At the r2SCAN level, Ni₁₂P₇Zr₂ (space group P6̄) shows an atomic volume of 12 Å³/atom. As measured, Ni12P7Zr2 (P-6) has a volume of 11.93 Å³/atom (diffraction).